1. hexagonal Ge2 Mg4 Pt1 Rh1 in P-6m2: r²SCAN cell volume per atom 17.4 A^3/atom
2. MgPd2Al in Fm-3m: r²SCAN intrinsic resistivity at 300 K 5.4 μΩ·cm
3. hexagonal B1 W1 in P63/mmc: r²SCAN cell volume per atom 11.1 A^3/atom; vs expt.: B1 W1 (I41/amd): volume 10.27 Å³/atom (diffraction)
4. monoclinic F3 O2 Ru2 in C2/c: r²SCAN VB1–VB2 splitting in the spin channel of the VBM 0.00 eV